DFT results

At the Tersoff (force field) level, hexagonal-diamond germanium (P6_3/mmc) (at 6 GPa) shows a mean atomic volume of 21 A^3/atom. In experiments on Ge (Fd-3m) at ambient pressure, the volume is 22.64 Å³/atom (298 K, diffraction).